Computed values

compound, symmetry, case, method, remark, result, measured
barium disulfide (BaS2), Immm, +1.2% biaxial strain in the (010) plane, MACE-MPA-0+D3(BJ) (machine-learned potential), without LO-TO splitting, highest-frequency Γ mode without LO–TO splitting 454 cm⁻¹, "BaS2 (C2/c): highest zone-centre phonon 474 cm⁻¹ (nanostructure, Raman)"
EuSi2O2N2, P1, -, r²SCAN, -, C45 -0.3 GPa; C46 0.1 GPa; C56 2.8 GPa, -
Cs2TcICl5, I4mm, -, r²SCAN+rVV10, -, net spin moment 0.00 μB per atom, -
strontium calcium zinc selenide (SrCa2ZnSe4), Cmcm, -, r²SCAN+rVV10, -, zinc 3d occupation number per atom 10; mean energy of the filled zinc 3d states measured from the valence band edge -6.77 eV; selenium 4p occupation number per atom 5.4; mean energy of the filled selenium 4p states measured from the valence band edge -1.81 eV, -
AgCuMnSiTe4, I-4, -, PET-OMat-S (machine-learned potential), -, c44 22.76 GPa; νH 0.336; longitudinal wave velocity of the polycrystalline aggregate 3.534 km/s; transverse sound velocity vt of the polycrystalline aggregate 1.756 km/s; Debye temperature (elastic) 190.4 K, -
aphthitalite (K1.5Na0.5SO4), -, -, r²SCAN, -, maximum polar-mode LO frequency ωLO 1245 cm⁻¹, -
GaTiO3, C2/m, -, r²SCAN+U, -, density ρ 4.88 g/cm^3; formation energy ΔEcp relative to the most competing phases 47 meV/atom, -
C40 vanadium disilicide(10-10) surface, P6222, terminated by half a plane of V over 2 Si, r²SCAN, -, mean of the two principal surface stresses (tension positive) 1.3 N/m, -
VMo4Si3, I4/mcm, (321) surface, r²SCAN, -, surface energy σ 2.59 J m⁻², -
Cu-Ag-Ga compound CuAgGa, C2/m, -, r²SCAN, -, mean Bader atomic volume of copper 12.7 Å³; mean Bader atomic volume of silver 17.9 Å³; mean Bader atomic volume of gallium 14.5 Å³, -
MnRhAs2, Pmc21, -, r²SCAN, -, largest on-site spin moment (sphere-integrated) 3.35 μB; relative energy of the lowest-lying non-altermagnetic spin structure (lowest altermagnet taken as zero) -88 meV per magnetic atom, -
junction between InGaP (87.5% In) and InAlP (81.25% In) on a (001) InP substrate, -, -, HSE06 + SOC, -, conduction band offset Ec(In0.8125Al0.1875P) − Ec(In0.875Ga0.125P) 0.244 eV; valence band offset Ev(In0.875Ga0.125P) − Ev(In0.8125Al0.1875P) 0.087 eV; calculated bandgap of In0.875Ga0.125P 1.345 eV; calculated bandgap of In0.8125Al0.1875P 1.676 eV, -